Simulation summary

At the r²SCAN level, MgBe2Nb2S6 (space group Pm) shows a mass density of 3.78 g cm⁻³, an energy relative to competing phases of 18 meV per atom and an E_coh per atom of 4.97 eV atom⁻¹.
At the r²SCAN level, TiNbN2 (space group P-6m2) shows a K_0 of 299 GPa.
According to r²SCAN, NaMgIn2 (space group P4/nmm) has a mass density of 4.64 g cm⁻³, an E_coh per atom of 2.05 eV atom⁻¹ and a Fermi-level density of states of 0.277 per eV per atom.
According to r²SCAN, NaMgP (space group P4/nmm) has a low-frequency dielectric constant of 16.
At the PBEsol level, Cs2PdC2 (space group P-3m1) shows a K_0 of 33 GPa.
At the r²SCAN level, Ta2MoH2 (space group C2) shows a computed band gap E_g of 0.0 eV.
According to PET-OMat-S+D3(BJ) (machine-learned potential), a neutral bismuth monovacancy (V(Bi)) in a sheet of dibismuth tritelluride (35-atom supercell, Bi-rich conditions) has a ΔE_f of 2.4 eV.
According to r2SCAN, of the electrons alone, at long wavelengths, zircon-type hafnium(IV) silicate has a Δn of 0.051 and a refractive index of 1.925.
In the lab, V (Im-3m) at ambient pressure shows a volume of 13.88 Å³/atom (diffraction). According to LDA, vanadium metal (space group Im-3m) (under 12 GPa) has a cell volume per atom of 12 Å³/atom.
At the PBEsol level, Rb2TlPb3F9 (space group P31m) shows an E_f of -2.3 eV atom⁻¹.
At the rVV10 level, TaNbCTe (space group Imm2) (remark: doubtful: it includes the strain energy of another functional's geometry) shows an E_f of 0.1 eV atom⁻¹.
As measured, BaCN2 (orthorhombic, Pn21a or Pnma) has a density of 3.11 g/cm³ (single crystal, X-ray density, X-ray diffraction). At the PBEsol level, barium carbodiimide (space group R-3m) shows a mass density of 4.65 g cm⁻³.
When TiCl3 (hexagonal) is measured, the density is 2.64 g/cm³ (298 K). At the r2SCAN+U+rVV10 level, titanous chloride (space group C2/m) shows a mass density of 2.64 g cm⁻³ and an energy relative to competing phases of -108 meV per atom.
At the r2SCAN+U level, Ag2V2F15 (space group P-1) shows a mass density of 3.07 g cm⁻³.
At the r2SCAN+D4 level, ThZrIr2Sb2 (space group R3m) shows a mass density of 11.37 g cm⁻³ and an energy relative to competing phases of 24 meV per atom.
At the PBEsol on HSE06 bands + spin-orbit coupling level, rock-salt CaS (space group Fm-3m) (at 1 GPa) shows a mean mobility of electrons over crystal directions at 300 K of 86.72 cm2/V·s and an isotropically averaged hole mobility (T = 300 K) of 37.56 cm2/V·s.
According to PBE, rock-salt ScAs (space group Fm-3m) has a density of states N(E) averaged over approximately E_F ± 0.2 eV of 0.135 states/eV per atom, a G_Hill of 53.82 GPa, an E_Hill of 133.6 GPa, an elastic stiffness c11 of 192.3 GPa, an elastic stiffness c12 of 32.69 GPa and an elastic stiffness c44 of 41.13 GPa.
According to r²SCAN, Li2NiSi (space group R-3m) has a computed band gap E_g of 0.0 eV.
Experimentally, RbH (Fm-3m) has a band gap of 4.91 eV (powder, optical transmission). At the PBEsol level, rocksalt rubidium hydride shows a computed band gap E_g of 2.7 eV.
In the lab, AuIn2 (Fm-3m) shows a = 6.487 Å (4.2 K) and a density of 10.3 g/cm³. At the PBEsol level, fluorite-type AuIn2 shows an a of 6.545 angstrom, a mass density of 10.11 g cm⁻³ and an average distance from each atom to its closest neighbor of 2.834 angstrom.
At the r²SCAN level, an isolated sheet of ordered PdSe0.5Te0.5 shows a density of states N(E) averaged over approximately E_F ± 0.2 eV of 0.702 states/eV per atom.
At the GFN1-xTB (tight binding) level, β-elemental tin (space group I41/amd) (under biaxial strain of -1.6% in the (001) plane) shows a softest optical mode frequency at q = 0 (negative if unstable) of -53.55 cm-1.
At the PBEsol level, KZnAs (space group P63/mmc) (+1.5% uniaxial strain along [0001]) shows a softest optical mode frequency at q = 0 (negative if unstable) of 41.63 cm-1, an orientation-averaged phonon thermal conductivity at 300 K of 2.802 W/m-K, a κ_L (⊥ c, 300 K) of 3.710 W/m-K, a lattice thermal conductivity in the c direction at 300 K of 0.985 W/m-K and an isotopically pure lattice thermal conductivity κ_pure at 300 K, averaged over x, y and z of 2.832 W/m-K.
At the r²SCAN level, beta-barium fluorozirconate shows a net magnetization of 0.0 Bohr magnetons per atom.